DFT results

* NbSi3C4 (space group R3m): LAK DOS within ~0.2 eV of EF 0.325 states/eV per atom
* nickel copper arsenide (NiCuAs2) (space group P-3m1, No. 164): PBEsol DOS within ~0.2 eV of EF 0.369 states/eV per atom, ⟨vF⟩ 6.816 10⁵ m/s, shear modulus (VRH average) 39.78 GPa, Young's modulus (Voigt–Reuss–Hill average) 108.2 GPa, C11 183.3 GPa, C12 126.1 GPa
* lanthanum ruthenium copper boride (LaRuCuB2) (space group I-4m2, No. 119): PBEsol DOS within ~0.2 eV of EF 0.476 states/eV per atom, shear modulus (VRH average) 76.06 GPa, Young's modulus (Voigt–Reuss–Hill average) 191.6 GPa, C11 255.1 GPa, C12 112.7 GPa, C13 84.33 GPa
* intermetallic Ni5CuGa4 (space group P4/mmm, No. 123), -1.6% (001) biaxial strain: SOGGA DOS within ~0.2 eV of EF 0.472 states/eV per atom, average in-plane stress (σxx + σyy)/2 (tensile > 0) -1.460 GPa
* potassium barium tantalum oxide (KBaTa2O6) (space group Fm-3m, No. 225): MS2 DOS within ~0.2 eV of EF 0.164 states/eV per atom
* intermetallic TiTaMg2 (space group P4/mmm, No. 123), with the lattice vectors of TiTaIn2: PBEsol DOS within ~0.2 eV of EF 0.892 states/eV per atom, ⟨vF⟩ 3.145 10⁵ m/s, DOS spin polarization near EF -1.47 %, largest atomic spin magnetic moment 0.729 Bohr magnetons
* stannite Cu2MnSnS4 (space group I-42m, No. 121), uniaxial strain ε = -1% along [001]: LDA DOS within ~0.2 eV of EF 0.182 states/eV per atom, DOS spin polarization near EF 28.07 %, largest atomic spin magnetic moment 4.158 Bohr magnetons; vs experimental value: unstrained Cu2MnSnS4 (I-42m): ordered moment = 4.28 μB (single crystal, for Mn, 2 K, single-crystal neutron diffraction)
* zirconium cobalt silicide (Zr2CoSi2) (space group C2/m, No. 12): r²SCAN+SOC DOS within ~0.2 eV of EF 0.668 states/eV per atom
* intermetallic Ti2TaSn (space group P4_2/mmc, No. 131), (001) biaxial strain, ε∥ = +2%, ε⊥ = 0: PBEsol DOS within ~0.2 eV of EF 1.679 states/eV per atom, strain energy 14.65 meV/atom, average in-plane stress (σxx + σyy)/2 (tensile > 0) 6.182 GPa
* Y2CuAl (space group Fm-3m): PBEsol DOS within ~0.2 eV of EF 0.911 states/eV per atom, ⟨vF⟩ 2.450 10⁵ m/s, shear modulus (VRH average) 32.24 GPa, Young's modulus (Voigt–Reuss–Hill average) 83.81 GPa, C11 96.63 GPa, C12 56.38 GPa
* intermetallic FeNi2Au (space group R-3m, No. 166), (0001) biaxial strain, ε∥ = +1.5%, ε⊥ = 0: r2SCAN DOS within ~0.2 eV of EF 0.834 states/eV per atom, ⟨vF⟩ 3.774 10⁵ m/s, DOS spin polarization near EF -66.88 %, largest atomic spin magnetic moment 3.145 Bohr magnetons
* ZrIrAuIn (space group F-43m): TM DOS within ~0.2 eV of EF 0.622 states/eV per atom, ⟨vF⟩ 4.661 10⁵ m/s